DFT results

formula; space group; case; method; remark; result; lab value
ThCr2Si2-type Ir₂Si₂Sm; -; dilute P solute; r²SCAN; it replaces Si; "solution energy E_sol at solute saturation 0.25 eV; solute relaxation volume -2.3 Å³ per solute atom"; -
Ga2AlPAs2; P3m1; -0.75% biaxial strain in the (0001) plane; GFN1-xTB (tight binding); -; "energy difference ΔE with respect to the unstrained lattice 1.065 meV per atom; average in-plane stress (tensile positive) -1.011 GPa"; -
O₇Pa₂Rb₂Sr; I4/mmm; -; r2SCAN shifted to the HSE06 gap+SOC; -; "RI (long-wavelength limit) 1.84; high-frequency dielectric constant 3.38; RI at 589 nm 1.87; long-wavelength refractive-index anisotropy 0.056; refractive-index anisotropy at 589 nm 0.057; ν_d 41"; -
Cl₆MnNpTl; P3̄1c; -; r2SCAN+U+rVV10; -; average volume per atom 30.4 A^3/atom; -
Na2UZrN4; P2/m; -; r²SCAN; -; "occupation n_2p per N atom 4.0; occupied N 2p band centre relative to the VBM -2.20 eV"; -
La₃Ni; Cmcm; -; r²SCAN; -; nearest-neighbour bond length d(La–Ni) 2.88 Å; -
La₂MgO₆Ti; R3̄; -; SevenNet-l3i5 (machine-learned potential); -; E_form -3.27 eV per atom; -
As₂Bi₁₇; R3; -; r2SCAN+rVV10; -; bulk modulus 35 GPa; -
MnZn₃Zr₂; R3̄m; -; GGA-PBEsol; -; computed bandgap 0.00 eV; -
AgAuTa; P4/nmm; -; HSE; -; DOS near E_F (about ±0.2 eV) 0.305 states/eV per atom; -
Nb2Rh9Cu; P4/mmm; -; r²SCAN; -; "interband ε_2 at 3 eV 29; interband ε_2 at 5 eV 7.3"; -
wakefieldite-(Nd) (neodymium orthovanadate); -; -; B3LYP; -; E_form -3.31 eV per atom; -
ordered Ba₀.₅Sr₀.₅O; R3̄m; at a temperature of 300 K; r²SCAN; -; "intragranular κ_lat along the a axis (grain size 100 nm) 3.1 W/m·K; lattice thermal conductivity along the b axis within a single 100 nm grain 3.1 W/m·K; lattice thermal conductivity along the c axis within a single 100 nm grain 2.8 W/m·K"; -
AlLaSn; P6̄m2; -; r²SCAN; -; "absorption cross section per unit volume of a small sphere in water from 400 to 700 nm 16 μm²/μm³; absorption cross section per unit volume of a small sphere in water from 700 to 1350 nm 5.0 μm²/μm³"; -
LaMg₉Zn₂; I4₁/amd; -; r²SCAN; -; "average La Bader charge 1.17 e; average Zn Bader charge -4.07 e"; -
Ge₂Pt₂Sn(0001) surface; P6₃/mmc; sites: 2; RPA, on RPBE's structures; -; CO adsorption energy (RPA) 0.15 eV; -
Ti4Bi2Sb5As; Amm2; -1.2% biaxial strain in the (010) plane; GGA-PBEsol; -; lowest q = 0 optical phonon frequency ν_opt (minus sign if imaginary) 64.55 cm⁻¹; -
AlB2-type chromium diboride; -; -; DFT-LDA; -; "elastic modulus C33 400 GPa; elastic modulus C44 195 GPa; elastic modulus C66 186 GPa"; C33 343.3 GPa (single crystal, 300 K, rectangular parallelepiped resonance), C44 143.1 GPa (single crystal, 300 K, rectangular parallelepiped resonance), C66 233.2 GPa (single crystal, 300 K, rectangular parallelepiped resonance)
Co₄ScSn₆; I4̄2m; -; r²SCAN; -; E_form -0.08 eV per atom; -
Mn2SnS4; Cmmm; (110) surface, ending in half a plane of MnSn over 2 S; r²SCAN; -; surface formation energy 0.82 J m⁻²; -
Al₁₃Mn₄Si₄; F4̄3m; -; r²SCAN; -; "Mn-site V_zz -1.60 ×10²¹ V/m²; EFG asymmetry parameter η at the Mn site 0.36; magnitude of C_Q(Mn) 12.8 MHz; highest pure quadrupole resonance frequency of manganese 3.75 MHz; Si-site V_zz -6.01 ×10²¹ V/m²; EFG asymmetry parameter η at the Si site 0.06"; -
monoclinic hafnium(IV) oxide; -; In_Hf–Liᵢ pair; HSE; some electrons of In_Hf–Li_i(-2) may be the host's own; "(0/2-) defect level above the top of the valence band 5.54 eV; (0/2-) defect level below the bottom of the conduction band 0.15 eV"; -
weberite-type La₃O₇Ta; -; V_O, Wyck. 16h, x/a = 0.12, y/b = 0.32, z/c = 0.53; HSE; By its imaginary polar vibration the perfect crystal would distort at 0 K, and these numbers are for the undistorted form; "(2+/1+) defect level above the top of the valence band 4.22 eV; (2+/1+) defect level below the bottom of the conduction band 0.78 eV; (1-/2-) defect level above the top of the valence band 4.97 eV; (1-/2-) defect level below the bottom of the conduction band 0.03 eV"; -
Cu₅Sn; C2; -; r²SCAN; -; "interband ε_2 at 0.5 eV 122; interband ε_2 at 0.75 eV 58; interband ε_2 at 1 eV 38; interband ε_2 at 1.25 eV 28; interband ε_2 at 1.5 eV 13; interband ε_2 at 2 eV 7.8"; -